Simulation summary

When orthorhombic Ag₂CuZn₃(0 1 0) [Cmmm] (19.0 Å slab) is calculated with DFT-PBEsol, the calculated Eg is 0.00 eV.
When Ag2PbGeSe4 [I222] is calculated with DFT-HSE06, the calculated Eg is 0.69 eV.
We ran DFT-HSE06 on ilmenite-type magnesium metastannate and found that its calculated Eg is 4.56 eV. Experiment gives MgSnO3 (phase not stated) an optical gap of 3.38 eV (film, direct allowed, spray-deposited from 1:1 Mg:Sn solution, annealed at 500 C, Tauc plot).
When tetragonal RuPt₃ [I4/mmm] is calculated with DFT-HSE06, the calculated Eg is 0.00 eV.
When tetragonal YU₂N₂S₃ [I4/mmm] is calculated with DFT-HSE06, the calculated Eg is 0.00 eV.
We ran DFT-r2SCAN on monoclinic Zn₂GaAl [C2/m] (at 8 gigapascals) and found that its calculated Eg is 0.00 eV.
We ran r2SCAN+rVV10 on monoclinic CoPtTe₄ [P2/m] and found that its calculated Eg is 0.00 eV.
When orthorhombic HfMoGe(0 0 1) [Pnma] (8.3 Å slab) is calculated with r2SCAN+D3(BJ), the calculated Eg is 0.00 eV.
We ran DFT-r2SCAN on tetragonal LiBa₂CuO₄ [P4/mmm] (at the lattice parameters of LiSr₂CuO₄) and found that its calculated Eg is 0.17 eV.
We ran DFT-r2SCAN on orthorhombic W₂RhIr [Pmm2] and found that its calculated Eg is 0.00 eV.
We ran DFT-HSE06 on trigonal Na₂ThAs₂ [P-3m1] (+2.4% biaxial strain in (11-20), no Poisson relaxation) and found that its calculated Eg is 1.73 eV.
We ran mTASK on orthorhombic Pb₂ZnS₂Se [Cmc2₁] and found that its calculated Eg is 2.39 eV.
When triclinic PdTeIBr [P-1] is calculated with DFT-HSE06, the calculated Eg is 0.85 eV.
When monoclinic In₂AlGaSe₄ [C2] is calculated with DFT-HSE06, the calculated Eg is 0.71 eV.
When orthorhombic Ag₂HgGeSeTe₃ [Ama2] is calculated with DFT-HSE06, the calculated Eg is 0.16 eV.
We ran rev-vdW-DF2 on tetragonal Ti₄O₄TeS₃ [I4mm] and found that its calculated Eg is 0.23 eV.
When tetragonal CsKMg₂As₂ [P4mm] (at the lattice parameters of CsKMg₂P₂) is calculated with ωB97X, the calculated Eg is 5.96 eV.
We ran r2SCANh on tetragonal Ba₈Sr₈Ti₁₅GeO₄₈ [I4mm] and found that its calculated Eg is 3.14 eV.
When Ru3CoAl4 [I4/mmm] (+1.5% biaxial strain in the (110) plane, other dimensions held) is calculated with DFT-PBEsol, the calculated Eg is 0.00 eV.
When tetragonal AgCuZnGeSe₄ [I-4] (at the lattice parameters of AgCuZnSnSe₄) is calculated with DFT-HSE06, the calculated Eg is 0.92 eV.
We ran DFT-HSE06 on monoclinic Gd₁₁Y₅O₂₄ [C2] and found that its calculated Eg is 5.29 eV.
When tetragonal Ag₂InGaTe₄ [I-4] (at 8 gigapascals) is calculated with DFT-HSE06, the calculated Eg is 1.54 eV. Experimentally, AgGa0.5In0.5Te2 (alloy, I-42d) has a band gap of 1.12 eV (film, 295 K, optical absorption edge).
We ran r2SCAN+rVV10 on orthorhombic Cs₂ZrSe₃ [Cmcm] and found that its calculated Eg is 1.67 eV.
We ran DFT-HSE06 on hexagonal BaHfAu₂Ga₂(11-20) [P-6m2] (8.9 Å slab) and found that its calculated Eg is 0.00 eV.
When orthorhombic HgCdTe₂ [Pbam] is calculated with DFT-r2SCAN, the calculated Eg is 0.75 eV.
We ran DFT-HSE06 on triclinic Pd₈Ni₃Pt [P1] and found that its calculated Eg is 0.00 eV.
We ran DFT-r2SCAN on monoclinic Sc₂MoAl₂Ga [C2/m] ([010]–[100] shear strain: +5.4%) and found that its calculated Eg is 0.00 eV.
When the (110) surface of TiWN [I41md] (6.0 Å film) is calculated with DFT-HSE06, the calculated Eg is 0.00 eV.
We ran DFT-HSE06 on monoclinic Y₄Al₄O₁₁ [Pm] and found that its calculated Eg is 2.81 eV.
We ran r2SCAN+U+rVV10 on monoclinic K₂AgCu₂Cl₆ [C2/m] and found that its calculated Eg is 0.00 eV.
When HfTa2S2Se4 [P3m1] (+4.5% biaxial strain in the (0001) plane, other dimensions held) is calculated with HSE06+D3(BJ), the calculated Eg is 0.00 eV.
When Sr2Zn2Sb2O [P63/mmc] is calculated with DFT-r2SCAN, the calculated Eg is 0.92 eV.